Simulation summary

- B2 Fe1 Mg1 Rh3 Ru2 Ti1 (P2/m): r2SCAN meta-GGA incompressibility 219 GPa
- Ag4 Al5 Cu1 (P-6m2): EAM (force field) (remark: doubtful: it relaxed to a cell whose proportions differ from the given one's by over 8%) incompressibility 108 GPa
- V2Te3I4 (P-3m1): r²SCAN+D4 incompressibility 19 GPa
- Ag1 Co1 F3 (C2/m): r²SCAN+U incompressibility 70 GPa
- ordered In0.4Ga0.2Al0.4N (I-4m2): PET-OMAD-S (machine-learned potential) incompressibility 164 GPa
- Ir1 Si2 Sr1 (Cmcm): r2SCAN meta-GGA incompressibility 106 GPa
- Ga1 Pt1 V1 (F-43m): PET-OMAD-S (machine-learned potential) incompressibility 168 GPa
- S3 Se1 Sn3 (P21/m): r²SCAN+rVV10 incompressibility 25 GPa
- F3 O3 Rb3 W1 (R3): CHGNet 0.3.0+D3(BJ) (machine-learned potential) incompressibility 32 GPa
- Ir1 Mn3 (Cmcm): r2SCAN meta-GGA incompressibility 138 GPa
- scheelite-type BaMoO4: AM05 incompressibility 58 GPa [observed: bulk modulus 56 GPa (scheelite, high-pressure synchrotron powder X-ray diffraction)]
- B2 In1 Sc2 (Cmmm): r2SCAN meta-GGA incompressibility 114 GPa